Calculated properties

According to r²SCAN+U, triclinic SrCuCr₂O₈ in P1̄ has a calculated E_gap of 1.88 eV.

According to vdW-DF-C09, tetragonal Cd₂ScPd₃ in P4/mmm has a volume per atom of 16.8 Å³ per atom.

According to PBEsol, monoclinic Sr₂ZnCdO₂Se₂ in Cm (lattice parameters set to Sr₂ZnCdO₂Te₂ values) has a low-frequency dielectric constant of 14.6.

At the r2SCAN level, tetragonal Y₇Pd₂Zn in P4/mbm shows a magnitude of C_Q(Zn) of 0.374 MHz and a highest ν_NQR(Zn) of 0.112 MHz.

At the r2SCAN level, Ta3MnAl2C in Fd-3m shows a normalized volume derivative of the magnetic moment, (V/M)(dM/dV) of 1.80 and a bulk modulus (K) of 200 GPa.

According to r²SCAN+rVV10, monoclinic BaSr₂Al₂As₄ in C2/m has an elastic constant C46 of 0.8 GPa.

At the PBEsol level, the (11-20) surface of NbTi2SiC4 in P3m1 (4.9 Å film) shows a workfunction of 3.91 eV.

At the r²SCAN with spin–orbit coupling level, p-type conduction in triclinic La(H₂PO₂)₃ in P1̄ shows a thermoelectric power at room temperature and a carrier density of 1e+18 cm⁻³ of 632 uV/K, a thermoelectric power at room temperature and a carrier density of 1e+19 cm⁻³ of 434 uV/K, a thermoelectric power at room temperature and a carrier density of 1e+20 cm⁻³ of 241 uV/K and a thermoelectric power at room temperature and a carrier density of 1e+21 cm⁻³ of 75 uV/K.

According to r²SCAN with HSE06 band edges, TiGa₃ in contact with Ge(001) (remark: this method failed its lab check) has an electron injection barrier of 0.50 eV and a hole injection barrier of 0.16 eV.

At the PBEsol level, orthorhombic HfIr₆Sn in Cmmm (Cmmm ordering) shows a density of states within about 0.4 eV of the Fermi energy of 0.781 states/eV per atom and an energy relative to the P4/mmm ordering of 23.36 meV/atom.

At the r²SCAN+rVV10 level, monoclinic MgCdSe₂ in Cm shows an isochoric specific heat capacity (298 K) of 0.318 kJ/(kg K).

At the r2SCAN level, NbRhPdCu in I-4m2 shows an Im ε_inter at ħω = 0.5 eV of 5.3, an Im ε_inter at ħω = 0.75 eV of 12, an Im ε_inter at ħω = 1 eV of 22, an Im ε_inter at ħω = 1.25 eV of 34, an Im ε_inter at ħω = 1.5 eV of 31 and an Im ε_inter at ħω = 2 eV of 33.

According to PBEsol, tetragonal Ni₂CuGa in P4/mmm has a minimum optical phonon frequency ω_min at the Γ point (imaginary modes negative) of 159.3 cm^-1.

At the r²SCAN+rVV10 level, orthorhombic As₂S₃ in Pnma shows a modulus of rigidity of 13.3 GPa, an elastic modulus of 34.2 GPa, a Poisson's ratio (μ) of 0.29, a D_calc of 3.71 g/cc, a bulk modulus (K) of 22.4 GPa and a universal elastic anisotropy index of 5.0. As measured, As2S3 (amorphous) has a shear modulus of 6.24 GPa (glass, listed for glass transition range) and a bulk modulus of 13 GPa. As measured, As2S3 (amorphous, glass) has a Young's modulus of 15.85 GPa and a Poisson's ratio of 0.296. As measured, As2S3 (orpiment, P21/c) has a density of 3.49 g/cm³ (from X-ray cell).

According to r2SCAN, cubic Ba₂YOsO₆ in Fm3̄m has a highest spin moment in any atom-centred sphere of 1.34 Bohr magnetons. When it is measured, the ordered moment is 1.65 μB (cubic ordered double perovskite, for Os, 3.5 K, magnetic neutron powder diffraction).

At the MACE-MPA-0 (machine-learned potential) level, tetragonal MnFe₇N₂ in I4/mmm (remark: doubtful: the cell and its end members may not have kept one structure) shows a ΔE_mix vs. Pm3̄m Mn₄N and Pm3̄m Fe₄N of 15.94 meV/atom.

At the r²SCAN+U level, CuNiFeSnO5 in Pmn21 shows a maximum local moment m_max of 3.73 Bohr magnetons, a spontaneous magnetization of 0.00 T and a lowest energy among non-FM spin configurations, referenced to FM of -144 meV per magnetic atom.

At the HSE06 level, monoclinic LaY₃Ti₄O₁₂ in Pm shows a size of the largest magnetic moment inside any titanium atomic sphere of 0.67 Bohr magnetons.

According to r2SCAN, tetragonal ErB₂C₂ in P4/mbm (remark: without LO-TO splitting) has a maximum zone-center phonon frequency (no LO-TO splitting) of 1355 cm^-1.

According to r²SCAN with HSE06 band edges, S incorporated on the F sublattice in cubic BaF₂ (remark: further charges may be stable) has an acceptor ionization energy (0/-) of 4.73 eV and a (0/-) defect level below the bottom of the conduction band of 4.04 eV.

At the r2SCAN level, monoclinic Li₃BiZn₂O₆ in C2/m shows a ⟨q_Bader⟩(Li) of 0.91 e, a ⟨q_Bader⟩(Bi) of 2.54 e, a ⟨q_Bader⟩(Zn) of 1.32 e and a ⟨q_Bader⟩(O) of -1.32 e.

At the r²SCAN+rVV10 level, the Hf(0001)/HfC(110) interface shows an interface separation energy of 4.89 J/m^2, a work of adhesion (capped at twice the metal surface energy) of 4.33 J/m^2, a θ_c of 0 degrees and an interfacial distance of 1.88 Å.

According to r²SCAN with spin–orbit coupling, orthorhombic Rb₂Ga₂P₂S₉ in Pmn2₁ has a valence-band spin splitting of 6 meV and a magnitude of the conduction-band spin splitting of 1 meV.

At the r²SCAN+rVV10 level, NaZnInCl6 in P-31c shows a V_zz at the Na nucleus of -0.145 ×10²¹ V/m², a Na-site field-gradient asymmetry parameter of 0.00, a magnitude of C_Q(Na) of 0.366 MHz, a highest ν_NQR(Na) of 0.183 MHz, a V_zz at the Zn nucleus of 0.052 ×10²¹ V/m² and a Zn-site field-gradient asymmetry parameter of 0.00.